Simulation summary

With EAM (force field), we obtain for tetragonal ZrAl [P4/mmm] a cell volume per atom of 21 Å³ per atom. Calculations on orthorhombic CaCu2SnSe4 [I222] with r²SCAN yield a cell volume per atom of 25 Å³ per atom. With r2SCAN+rVV10, we obtain for orthorhombic ThGeSe [Imm2] a cell volume per atom of 24 Å³ per atom. With r²SCAN, we obtain for orthorhombic PaBC [Cmcm] a cell volume per atom of 13 Å³ per atom. Calculations on WSiC2 [P3m1] with r2SCAN+D3(BJ)-ATM yield a cell volume per atom of 11 Å³ per atom. In experiments on CaCu2Si2 (I4/mmm), the volume is 16.32 Å³/atom (diffraction). Calculations on tetragonal CaCu2Si2 [I4/mmm] with PET-OMAD-S (machine-learned potential) yield a cell volume per atom of 16 Å³ per atom. Measurements on La2MgTiO6 (P21/c) find a volume of 12.10 Å³/atom (diffraction). With r²SCAN, we obtain for double perovskite lanthanum magnesium titanate a cell volume per atom of 12 Å³ per atom. Measurements on MgTe (P63mc) find a volume of 33.00 Å³/atom (diffraction). With r²SCAN, we obtain for NiAs-type magnesium telluride (treated as non-magnetic) a cell volume per atom of 26 Å³ per atom. With r²SCAN, we obtain for orthorhombic LaBeH5 [Imm2] a cell volume per atom of 9 Å³ per atom. Experiment gives unstrained Mg2Si (Fm-3m) a volume of 21.22 Å³/atom (diffraction). Calculations on cubic dimagnesium silicide (-1.5% axial strain in the [001] direction) with PET-OMat-S (machine-learned potential) yield a cell volume per atom of 21 Å³ per atom. Calculations on rhombohedral Th2GeN2Se2 [R-3m] with r²SCAN yield a cell volume per atom of 21 Å³ per atom. Calculations on tetragonal ThMn2B2 [I4/mmm] with r²SCAN yield a cell volume per atom of 14 Å³ per atom. With vdW-DF2, we obtain for rhombohedral AlInN2 [R-3m] a cell volume per atom of 12 Å³ per atom. Experiment gives Sb (R-3m) a volume of 30.20 Å³/atom (diffraction). Calculations on rhombohedral elemental antimony [R-3m] with GGA-PBEsol yield a cell volume per atom of 30 Å³ per atom. Calculations on orthorhombic CuPt3O4 [Pmmm] with r²SCAN yield a cell volume per atom of 12 Å³ per atom. As measured, TiN (Fm-3m) at ambient pressure has a volume of 9.49 Å³/atom (diffraction). With GGA-PBEsol, we obtain for rock-salt TiN [Fm-3m] (at 6 GPa) a cell volume per atom of 9 Å³ per atom.